Computed values

Hf$_4$ZrTiN$_6$ (P$\bar{1}$, triclinic), boron dopant on a nitrogen site ($\mathrm{B_{N}}$) (next to 6 Hf), 1/12 substitution; r²SCAN; density of states within about 0.4 eV of the Fermi level 0.322 states/eV per atom
tin(II) monofluorophosphate (P2$_1$/c, monoclinic), oxygen on the fluorine site ($\mathrm{O_{F}}$), optimal growth conditions for forming the defect; r²SCAN+rVV10 with HSE06 band edges; formation energy with Fermi level at valence band top (charge +1) 0.93 eV; formation energy with Fermi level at valence band top (charge 0) 1.28 eV; formation energy with Fermi level at valence band top (charge -1) 2.84 eV
InS (Pnnm), temperature: 300, bands: hse06, carriers: electrons, doping: 19; strained cells' levels (r²SCAN, without spin-orbit coupling); electrons' deformation potential 2.9 eV
Ca3TeO6 (P21/c), C on O's site, site 4e at 0.26 0.73 0.43; HSE; transition level above valence band (+4/+2) 2.49 eV; transition level below conduction band (+4/+2) 2.96 eV; transition level above valence band (-1/-2) 4.44 eV; transition level below conduction band (-1/-2) 1.01 eV
trinickel boride (Pnma, orthorhombic); r²SCAN; volume 9.2 Å³/atom; vs lab value: volume = 9.48 Å³/atom (293 K, diffraction)
Sr3Al2Si2 (Immm); r²SCAN+SOC (remark: The undoped crystal's own electrons and holes change the coefficient by 10 μV/K or more up to 10²¹ per cm³ at 300 K, up to 10²¹ at 600 K and up to 10²¹ at 900 K, and the second set's often at heavier doping and lower temperature too. Those values, of which some even have their sign reversed, hang on the overlap, and on giving electrons and holes the same relaxation time. r2SCAN can close a real gap. HSE06 gives these bands no gap); undoped conductivity over relaxation time (300 K) 110 ×10¹⁸ per Ω m s; undoped conductivity over relaxation time (600 K) 110 ×10¹⁸ per Ω m s; undoped conductivity over relaxation time (900 K) 110 ×10¹⁸ per Ω m s
Fe$_7$GaAl$_4$ (P$\bar{3}$m1, trigonal); r²SCAN; nearest neighbours (Fe–Fe) 2.42 Å; nearest neighbours (Fe–Al) 2.49 Å; nearest neighbours (Fe–Ga) 2.50 Å
A-site-ordered perovskite CaCu$_3$Fe$_4$O$_{12}$ (Im$\bar{3}$, cubic); r²SCAN; Curie Weiss temperature -255 K